Computed values

Crystal & Symmetry & Case & Theory & Remark & Result & lab value \\
\hline
C10H9NO3 & P-1 & - & r2SCAN+rVV10 & - & atomic volume 9 Å³ per atom & volume 9.69 Å³/atom (293 K, diffraction) \\
Sc3CuO & Cmcm, orthorhombic & (110) face, 9.4 Å film & MACE-MPA-0 (machine-learned potential) & - & E_surf 1.4 J/m2 & - \\
K2CuBr3 & Pnma & - & r2SCAN+rVV10 & - & K a-axis RMS displacement at 298 K 0.157 Å; rms vibrational amplitude of K in the b direction at 298 K 0.155 Å; rms displacement of K along c at 298 K 0.158 Å; Cu a-axis RMS displacement at 298 K 0.164 Å; rms vibrational amplitude of Cu in the b direction at 298 K 0.174 Å; rms displacement of Cu along c at 298 K 0.170 Å & - \\
KGeO6I & P312, trigonal & - & optB88-vdW & without LO-TO splitting & ω_max(Γ) 634 cm⁻¹ & - \\
ScNi2Pt3 & Cmmm, orthorhombic & - & SCAN & doubtful: it includes the strain energy of another functional's geometry & ΔH_mix relative to ScNi5 (P6/mmm) and ScPt5 (P6/mmm) -142.1 meV atom⁻¹ & - \\
NdPmBr3 & C2/m & - & r2SCAN+rVV10 & - & electron m* (∥ b) 0.80 mₑ; electron effective mass at 8° from c* 1.8 mₑ; electron effective mass in a direction tilted 8 degrees from the a axis 6.2 mₑ & - \\
film of GaSb(110) (F-43m) on ScPtSb(110) (F-43m) & - & - & r2SCAN+rVV10 & - & ideal work of separation 1.82 J/m2; shortest distance across the interface 2.72 Å; potential step due to the interface dipole 0.0447 eV & - \\
Mg2CrV3S8 & R-3m & - & DFT-r2SCAN & - & distance to the convex hull 42 meV atom⁻¹; cohesive energy Ec 4.47 eV/atom; crystal density 3.16 g/cm^3 & - \\
PtSeS & R3m & - & r2SCAN+D4 & - & E_form -0.4 eV/atom & - \\
bismuthinite (bismuth sulphide) & Pnma, orthorhombic & - & rVV10 & - & isotropic shear modulus 16.5 GPa; isotropic modulus of elasticity E 43.0 GPa; Poisson's ratio of a randomly oriented polycrystal 0.306; single-crystal elastic constant C11 45.7 GPa; single-crystal elastic constant C12 24.9 GPa; single-crystal elastic constant C13 22.3 GPa & Young's modulus 41.5 GPa \\
Rb2OsCl6 & I4/mmm, tetragonal & - & DFT-HSE06 & - & calculated direct gap Eg^dir 1.57 eV & - \\
Zn2Ga3 & P-3m1 & - & DFT-r2SCAN & - & Zn 3d PDOS at EF (states/eV/Zn atom) 0.014; Ga 4s PDOS at EF (states/eV/Ga atom) 0.10; Ga 4p PDOS at EF (states/eV/Ga atom) 0.35 & - \\
BaSr2CaZn & P4/mmm, tetragonal & - & DFT-r2SCAN & - & ρλ figure of merit along the worst transport axis 47.6 ×10⁻¹⁶ Ω m²; current spin polarisation P 69 % & - \\
TmNiSb(100) (F-43m)/BaSnO3(100) (Pm-3m) heterojunction & - & - & r2SCAN+rVV10 with HSE06 band edges & 4f levels left out & valence band discontinuity ΔEv (positive if higher in TmNiSb) 3.37 eV; conduction band discontinuity ΔEc (positive if higher in TmNiSb) 1.17 eV & - \\
Na(NH3)I & P21/m, monoclinic & - & r2SCAN+rVV10 & - & E_form -0.7 eV/atom & - \\
TiAu2 & I4/mmm, tetragonal & - & DFT-HSE06 & - & total magnetic moment per atom 0.0 μB/atom & - \\
I41/amd ZrSiO4(100) on F-43m CdSe(110) & - & - & r2SCAN+rVV10 & - & ideal work of separation 0.84 J/m2; shortest distance across the interface 2.24 Å; potential step due to the interface dipole 0.02 eV & - \\
Zr5Fe2Pd & I4/mcm, tetragonal & - & DFT-r2SCAN & - & Zr 4d PDOS at EF (states/eV/Zr atom) 0.94; Fe 3d PDOS at EF (states/eV/Fe atom) 0.74; Pd 4d PDOS at EF (states/eV/Pd atom) 0.19 & - \\
Sr2Cu4AgSb3 & P-4m2, tetragonal & - & DFT-r2SCAN & - & plasma energy 3.52 eV; Fermi-surface rms average of vF 6.43 ×10⁵ m/s; ρ0 × λ 27.6 ×10⁻¹⁶ Ω m²; lowest free-carrier plasma energy 2.28 eV; maximum plasma frequency 3.99 eV; ρλ product along the best axis 22.3 ×10⁻¹⁶ Ω m² & - \\
La2Al2Ge2C & C2/m & - & DFT-HSE06 & - & calculated bandgap 0.0 eV & - \\
Sc5RuIr4 & P4/mmm, tetragonal & - & DFT-r2SCAN & - & reflectance (λ = 450 nm) 33 %; reflectance (λ = 550 nm) 50 %; reflectance (λ = 633 nm) 64 %; reflectance (λ = 650 nm) 66 % & - \\
Pu2VCl8 & C2/m & - & r2SCAN+U+rVV10 & - & E_form -2.2 eV/atom & - \\
HoErO2S & P3m1 & - & r2SCAN shifted to the HSE06 gap & - & refractive index in the long-wavelength limit 2.16; high-frequency dielectric constant 4.65; RI at 589 nm 2.21; long-wavelength refractive-index anisotropy 0.001; double refraction for 589 nm light 0.000; Abbe number Vd 31 & - \\
Ag2Al2SSe3 & C2, monoclinic & +3.6% uniaxial strain along [100] & DFT-PBEsol & without LO-TO splitting & ω_max(Γ) 397 cm⁻¹ & - \\
Mg5Al & P1 & - & DFT-r2SCAN & - & average Bader volume per Mg atom 12.8 Å3; average Bader volume per Al atom 43.5 Å3 & - \\
NaScVF6 & P42nm, tetragonal & - & r2SCAN+U & - & distance to the convex hull 8 meV atom⁻¹; crystal density 3.27 g/cm^3 & - \\
CsCeSiSe4 & P212121, orthorhombic & - & DFT-r2SCAN & the magnetic order is undecided & maximum local moment m_max 1.02 μB; magnetization 0.05 T & - \\
Ru3Pd3Al5Sn & Cmm2 & -1% biaxial strain in the (001) plane & PBEsol+DMFT & - & largest paramagnetic-state d-shell local moment at long times 0.032 μB; largest unscreened (instantaneous) d-shell local moment 1.366 μB; effective mass enhancement 1.051 & - \\
Li7Ge2 & Cmmm & - & HSE06+SOC & - & undoped conductivity σ along lattice vector c divided by scattering time τ at 300 K 290 ×10¹⁸ per Ω m s; undoped conductivity σ along lattice vector c divided by scattering time τ at 600 K 290 ×10¹⁸ per Ω m s; undoped conductivity σ along lattice vector c divided by scattering time τ at 900 K 290 ×10¹⁸ per Ω m s & - \\
Si(100) with a LuSi overlayer, with Ir segregated at the interface & - & - & DFT-r2SCAN & - & interfacial energy γ 0.69 J/m2 & - \\
Rb2SnTe5 & I4/mcm, tetragonal & - & r2SCAN+rVV10 & - & shear modulus G 12 GPa; Young's modulus (Y) 30 GPa & - \\
GeP7 & P21/c & - & DFT-r2SCAN & - & atomic volume 22 Å³ per atom & - \\